| formula | symmetry | system | method | atomic volume [Å^3/atom] | experiment |
|---|---|---|---|---|---|
| Na₂MnO₃ | No. 70 | - | r2SCAN+U | 10.2 | - |
| hexagonal NiSe | - | - | DFT-LDA | 14.3 | volume = 15.51 Å³/atom (diffraction) |
| AgIn₃Se₅ | No. 21 | - | r2SCAN+rVV10 | 28.1 | - |
| KZnHF₂ | No. 123 | - | r2SCAN meta-GGA | 12.5 | - |
| MoSi2-type Ti2Pd | I4/mmm | +0.75% biaxial strain in the (001) plane | MACE-MPA-0 (machine-learned potential) | 16.1 | unstrained Ti2Pd (I4/mmm): volume = 16.00 Å³/atom (diffraction) |
| InSnTe₂ | No. 166 | - | r2SCAN+rVV10 | 30.6 | - |
| YCd | No. 221 | - | DFT (PBEsol) | 25.1 | volume = 25.72 Å³/atom (diffraction) |
| zinc-blende HgSe | No. 216 | - | DFT (PBEsol) | 29.0 | volume = 28.15 Å³/atom (diffraction) |